First-principles data

compound; space group; system; observed; method; remark; result
BaAuZn; Immm; -; -; r2SCAN; -; "ε″ (interband, 0.5 eV) 50; ε″ (interband, 0.75 eV) 32; ε″ (interband, 1 eV) 29; ε″ (interband, 1.25 eV) 21; ε″ (interband, 1.5 eV) 18; ε″ (interband, 2 eV) 10"
TlSr2Al2F11; I4/mmm; -; -; r2SCAN; -; "electron effective mass mn* (density of states) 4.8 m_e; CB effective density of states at 300 K 2.7e+20 cm⁻³; E_CB2 − E_CB1 0.93 eV; hole mass 17 m_e; density of states effective mass of holes 24 m_e; VB effective density of states at 300 K 2.9e+21 cm⁻³"
cubic VN (100)/orthorhombic BiInO3 (110) stack; -; -; -; r2SCAN+rVV10 with HSE06 band edges; this method failed a lab check: a barrier's change between two metals on one substrate; φBp 2.56 eV
LaInO3; P6_3cm; at 600 K; -; r2SCAN; -; "frequency below which phonons contribute 50% of κL in 100 nm grains 63 cm^-1; frequency below which phonons contribute 90% of κL in 100 nm grains 140 cm^-1"
Hg2W2O7; P2/c; -; -; r2SCAN; -; volume per atom 15.2 Å³/atom
YZr2N3; P-3m1; -; -; r2SCAN; -; "reflectance at a wavelength of 450 nm 11 %; reflectance at a wavelength of 550 nm 80 %; reflectance at a wavelength of 633 nm 87 %; reflectance at a wavelength of 650 nm 88 %"
Sc5InN6; P4/mmm; -3% biaxial strain in the (001) plane, other dimensions held; -; r2SCAN; -; average in-plane normal stress (+ tensile, − compressive) -18.54 GPa
Y3Pd7Ge4; C2/m; -; -; r2SCAN; metallic, and in good metals electrons carry most of the heat; "ratio of bulk modulus to shear modulus 2.67; compressional wave velocity 4.71 km s⁻¹; S-wave velocity VS 2.35 km s⁻¹; average sound velocity 2.64 km s⁻¹; Debye temperature θD 301 K; κL,min 0.77 W m⁻¹ K⁻¹"
K8OI3Br3; R-3m; -; -; HSE06; -; "computed minimum direct band gap 3.22 eV; computed Eg^SOC 3.21 eV; computed minimum direct band gap with spin-orbit coupling 3.21 eV"
NdMoO4Br; P-1; neodymium vacancy, site 2i at 0.14 0.13 0.73, in the growth that favours it most; -; r2SCAN with HSE06 band edges; -; formation energy for EF in the middle of the band gap 4.59 eV
BaAuSeF; Cmme; -; -; r2SCAN; -; "elastic stiffness constant C11 74.1 GPa; elastic stiffness constant C12 31.7 GPa; elastic stiffness constant C13 33.4 GPa; elastic stiffness constant C22 71.8 GPa; elastic stiffness constant C23 51.9 GPa; elastic stiffness constant C33 67.2 GPa"
Ti4RhAg; P4/mmm; -; -; r2SCAN+rVV10; -; volume per atom 16.1 Å³/atom
AgMgGaF6; P-31c; at 300 K; -; r2SCAN; -; "frequency below which phonons contribute 50% of κL in 100 nm grains 55 cm^-1; frequency below which phonons contribute 90% of κL in 100 nm grains 251 cm^-1"
BaV2TeO8; P2_1/c; -; -; HSE06; -; "computed minimum direct band gap 3.96 eV; computed Eg^SOC 3.86 eV; computed minimum direct band gap with spin-orbit coupling 3.94 eV"
rock-salt CrN; Fm-3m; -; ordered moment 2.4 μB (for Cr, in the orthorhombic phase below the Néel point, by neutron diffraction); r2SCAN+U; -; "maximum on-site magnetic moment 2.45 μB; spontaneous magnetization 0.00 T; energetic preference for ferromagnetism over the lowest-lying alternative ordering -197 meV per magnetic atom"
wurtzite ZnO; -; lithium-sodium pair (Li_{Zn}–Na_{Zn}); -; r2SCAN; "Li_Zn probably holds its hole too weakly here; a level of Na_Zn may be missing"; binding energy of the complex (energy cost of separating the pair) for Li_{Zn}^-1 + Na_{Zn}^-1 → (Li_{Zn}–Na_{Zn})^-2 -0.51 eV